Computed values

- Sr2GaRuO6 in I4/m: r²SCAN crystal density 6.19 g/cm³, energy above the convex hull of competing phases -19 meV/atom, energy of cohesion 5.27 eV per atom
- MgGeS<sub>3</sub> in Pnma: r²SCAN crystal density 3.509 g/cm³, nearest-neighbor distance averaged over all atoms 2.432 Å, lattice constant a 6.422 Å, unit cell dimension b 9.249 Å, lattice constant c 6.155 Å, average first-shell bond length around the S site 2.486 Å
- nickel indium germanide (Ni<sub>2</sub>InGe) in P2<sub>1</sub>/c: r²SCAN crystal density 8.55 g/cm³, energy of cohesion 4.11 eV per atom, density of states at the Fermi level 0.324 per eV per atom
- amorphous Si65La30B5 oxide: r2SCAN+rVV10 (remark: a learned potential made the glass) volumetric mass density 3.73 g/cm³
- TlAsO<sub>3</sub> in R-3: rev-vdW-DF2 crystal density 6.56 g/cm³, energy above the convex hull of competing phases -28 meV/atom
- silicon boron aluminum oxynitride glass (Si<sub>0.35</sub>B<sub>0.34</sub>Al<sub>0.31</sub>O<sub>0.963</sub>N<sub>0.474</sub>): r2SCAN+rVV10 (remark: a learned potential made the glass) mass per unit volume 2.633 g/cm³, Young's modulus (Y) 129.517 GPa, average cation coordination 3.807, mean bond length ⟨d⟩ 1.664 Å, formation energy per atom -2.229 eV per atom
- Nb-Cu-Ag compound Nb<sub>10</sub>CuAg in Cmmm, 2/2 superlattice: r²SCAN crystal density 8.749 g/cm³, nearest-neighbor distance averaged over all atoms 2.773 Å, lattice constant a 4.601 Å, unit cell dimension b 13.45 Å, lattice constant c 13.50 Å, average distance d<sub>avg</sub> from Cu to the 14 nearest atoms 2.993 Å
- B2 LuZn: r²SCAN crystal density 9.635 g/cm³, nearest-neighbor distance averaged over all atoms 2.996 Å, lattice constant a 3.460 Å, ⟨d⟩ from the Lu site to its 8 NNs 2.996 Å; vs measured: a = 3.491 Å (diffraction)
- iron hafnium fluoride (FeHfF<sub>6</sub>) in Immm: r2SCAN+U crystal density 4.30 g/cm³
- S<sub>0.36</sub>Se<sub>0.31</sub>Si<sub>0.19</sub>Ge<sub>0.14</sub> glass: r2SCAN+rVV10 (remark: a learned potential made the glass) mass per unit volume 2.888 g/cm³, Young's modulus (Y) 13.101 GPa, ⟨CN⟩ 2.643, mean bond length ⟨d⟩ 2.246 Å, formation energy per atom -0.408 eV per atom
- BaSi2O2N2 in Pbcn: r2SCAN+rVV10 crystal density 4.59 g/cm³, energy above the convex hull of competing phases -8 meV/atom, energy of cohesion 6.23 eV per atom
- γ′-TaCo<sub>3</sub>: r²SCAN crystal density 12.54 g/cm³, density of states at the Fermi level 0.67 per eV per atom; vs measured: density 12.25 g/cm³ (α, Cu3Au type, X-ray density, metastable phase, X-ray diffraction)